Simulation summary

At the r2SCAN meta-GGA level, C3 Ca3 N3 Rh1 [P6_3/m] shows a B/G ratio of 2.81, a P-wave velocity V_P of 5.78 km s⁻¹, a v_t of 2.84 km s⁻¹, a mean sound speed of 3.19 km s⁻¹, a Θ_D of 376 K and a κ_ph,min of 1.0 W/(m K). According to r2SCAN meta-GGA, In4 Pt3 Sr2 [P-62m] (remark: metallic, and in good metals electrons carry most of the heat) has a B/G ratio of 3.24, a P-wave velocity V_P of 3.43 km s⁻¹, a v_t of 1.60 km s⁻¹, a mean sound speed of 1.80 km s⁻¹, a Θ_D of 187 K and a κ_ph,min of 0.45 W/(m K). At the r2SCAN meta-GGA level, Hf3Zr3AlSb2 [P-62m] (remark: metallic, and in good metals electrons carry most of the heat) shows a B/G ratio of 2.01, a P-wave velocity V_P of 4.62 km s⁻¹, a v_t of 2.53 km s⁻¹, a mean sound speed of 2.82 km s⁻¹, a Θ_D of 300 K and a κ_ph,min of 0.69 W/(m K). According to r2SCAN meta-GGA, Cu1 Pt4 Sc5 [P4/mmm] (remark: metallic, and in good metals electrons carry most of the heat) has a B/G ratio of 2.98, a P-wave velocity V_P of 4.43 km s⁻¹, a v_t of 2.13 km s⁻¹, a mean sound speed of 2.40 km s⁻¹, a Θ_D of 275 K and a κ_ph,min of 0.72 W/(m K). At the r²SCAN+rVV10 level, Th7Te12 [P-6] (remark: metallic, and in good metals electrons carry most of the heat) shows a B/G ratio of 2.21, a P-wave velocity V_P of 3.69 km s⁻¹, a v_t of 1.96 km s⁻¹, a mean sound speed of 2.19 km s⁻¹, a Θ_D of 207 K and a κ_ph,min of 0.43 W/(m K). According to r2SCAN meta-GGA, HfRh3 [Pm-3m] (remark: metallic, and in good metals electrons carry most of the heat) has a B/G ratio of 1.91, a P-wave velocity V_P of 5.50 km s⁻¹, a v_t of 3.05 km s⁻¹, a mean sound speed of 3.40 km s⁻¹, a Θ_D of 411 K and a κ_ph,min of 1.1 W/(m K). Experimentally, it has a Debye temperature of 400 K (Cu3Au type, calorimetric, annealed 3 h at 1700 °C, low-temperature specific heat). According to r2SCAN meta-GGA, Al4 Co3 Ir1 [P4/mmm] (remark: metallic, and in good metals electrons carry most of the heat) has a B/G ratio of 1.51, a P-wave velocity V_P of 6.74 km s⁻¹, a v_t of 4.00 km s⁻¹, a mean sound speed of 4.43 km s⁻¹, a Θ_D of 577 K and a κ_ph,min of 1.6 W/(m K). At the r2SCAN meta-GGA level, Y2CoIr3 [R-3m] (remark: metallic, and in good metals electrons carry most of the heat) shows a B/G ratio of 2.47, a P-wave velocity V_P of 4.64 km s⁻¹, a v_t of 2.38 km s⁻¹, a mean sound speed of 2.66 km s⁻¹, a Θ_D of 307 K and a κ_ph,min of 0.78 W/(m K). At the r2SCAN meta-GGA level, Ba6NiPdAu2 [R3] (remark: metallic, and in good metals electrons carry most of the heat) shows a B/G ratio of 2.37, a P-wave velocity V_P of 2.46 km s⁻¹, a v_t of 1.28 km s⁻¹, a mean sound speed of 1.43 km s⁻¹, a Θ_D of 123 K and a κ_ph,min of 0.23 W/(m K). At the r²SCAN+U level, Ca1 Cr1 F6 Li1 [P-31c] shows a B/G ratio of 2.08, a P-wave velocity V_P of 5.99 km s⁻¹, a v_t of 3.24 km s⁻¹, a mean sound speed of 3.62 km s⁻¹, a Θ_D of 468 K and a κ_ph,min of 1.3 W/(m K). At the r2SCAN meta-GGA level, Ag1 Ca2 Zn3 [Cm] (remark: metallic, and in good metals electrons carry most of the heat) shows a B/G ratio of 2.37, a P-wave velocity V_P of 4.01 km s⁻¹, a v_t of 2.08 km s⁻¹, a mean sound speed of 2.33 km s⁻¹, a Θ_D of 251 K and a κ_ph,min of 0.59 W/(m K). According to r2SCAN meta-GGA, Ce2Rh3Si5 [Ibam] (remark: metallic, and in good metals electrons carry most of the heat) has a B/G ratio of 1.96, a P-wave velocity V_P of 5.71 km s⁻¹, a v_t of 3.14 km s⁻¹, a mean sound speed of 3.50 km s⁻¹, a Θ_D of 406 K and a κ_ph,min of 1.0 W/(m K). As measured, it has a Debye temperature of 375 K (orthorhombic U2Co3Si5-type, calorimetric, low-temperature heat capacity). At the r2SCAN meta-GGA level, Cr4 Ni1 V5 [P4/mmm] (remark: metallic, and in good metals electrons carry most of the heat) shows a B/G ratio of 2.22, a P-wave velocity V_P of 5.80 km s⁻¹, a v_t of 3.08 km s⁻¹, a mean sound speed of 3.44 km s⁻¹, a Θ_D of 440 K and a κ_ph,min of 1.2 W/(m K). At the r2SCAN meta-GGA level, Cu2TiSe3 [C2/m] shows a B/G ratio of 1.91, a P-wave velocity V_P of 4.02 km s⁻¹, a v_t of 2.23 km s⁻¹, a mean sound speed of 2.48 km s⁻¹, a Θ_D of 274 K and a κ_ph,min of 0.65 W/(m K). According to r²SCAN+U, Fe1 In1 O6 Zn3 [R3m] has a B/G ratio of 3.10, a P-wave velocity V_P of 6.31 km s⁻¹, a v_t of 3.00 km s⁻¹, a mean sound speed of 3.37 km s⁻¹, a Θ_D of 440 K and a κ_ph,min of 1.3 W/(m K). According to r2SCAN meta-GGA, Cu2 Pd1 Pt3 [P-3m1] (remark: metallic, and in good metals electrons carry most of the heat) has a B/G ratio of 2.88, a P-wave velocity V_P of 4.49 km s⁻¹, a v_t of 2.18 km s⁻¹, a mean sound speed of 2.45 km s⁻¹, a Θ_D of 302 K and a κ_ph,min of 0.84 W/(m K). According to r2SCAN meta-GGA, Cu1 Mg3 Rh1 [Cmcm] (remark: metallic, and in good metals electrons carry most of the heat) has a B/G ratio of 2.06, a P-wave velocity V_P of 4.99 km s⁻¹, a v_t of 2.71 km s⁻¹, a mean sound speed of 3.02 km s⁻¹, a Θ_D of 356 K and a κ_ph,min of 0.90 W/(m K). According to r2SCAN meta-GGA, PdSnP [P21/c] (remark: metallic, and in good metals electrons carry most of the heat) has a B/G ratio of 2.26, a P-wave velocity V_P of 4.87 km s⁻¹, a v_t of 2.57 km s⁻¹, a mean sound speed of 2.87 km s⁻¹, a Θ_D of 319 K and a κ_ph,min of 0.77 W/(m K). At the r2SCAN meta-GGA level, Hf2 In3 Zn3 [Pmmm] (remark: metallic, and in good metals electrons carry most of the heat) shows a B/G ratio of 1.66, a P-wave velocity V_P of 4.30 km s⁻¹, a v_t of 2.49 km s⁻¹, a mean sound speed of 2.76 km s⁻¹, a Θ_D of 310 K and a κ_ph,min of 0.73 W/(m K). At the r2SCAN meta-GGA level, cesium dinitramide [Pca2_1] shows a B/G ratio of 2.31, a P-wave velocity V_P of 2.72 km s⁻¹, a v_t of 1.43 km s⁻¹, a mean sound speed of 1.59 km s⁻¹, a Θ_D of 187 K and a κ_ph,min of 0.48 W/(m K). At the r2SCAN meta-GGA level, gallium monoxide [P4_12_12] shows a B/G ratio of 2.78, a P-wave velocity V_P of 5.81 km s⁻¹, a v_t of 2.86 km s⁻¹, a mean sound speed of 3.21 km s⁻¹, a Θ_D of 380 K and a κ_ph,min of 1.0 W/(m K). At the r2SCAN meta-GGA level, FeGa4 [Im-3m] (remark: metallic, and in good metals electrons carry most of the heat) shows a B/G ratio of 1.62, a P-wave velocity V_P of 5.00 km s⁻¹, a v_t of 2.91 km s⁻¹, a mean sound speed of 3.23 km s⁻¹, a Θ_D of 374 K and a κ_ph,min of 0.91 W/(m K). At the r2SCAN meta-GGA level, O1 P1 Y1 Zn1 [P4/nmm] shows a B/G ratio of 2.22, a P-wave velocity V_P of 5.25 km s⁻¹, a v_t of 2.79 km s⁻¹, a mean sound speed of 3.11 km s⁻¹, a Θ_D of 366 K and a κ_ph,min of 0.94 W/(m K). According to r²SCAN+rVV10, C7H5BrN2 [P21/c] has a B/G ratio of 2.19, a P-wave velocity V_P of 3.00 km s⁻¹, a v_t of 1.60 km s⁻¹, a mean sound speed of 1.78 km s⁻¹, a Θ_D of 240 K and a κ_ph,min of 0.70 W/(m K).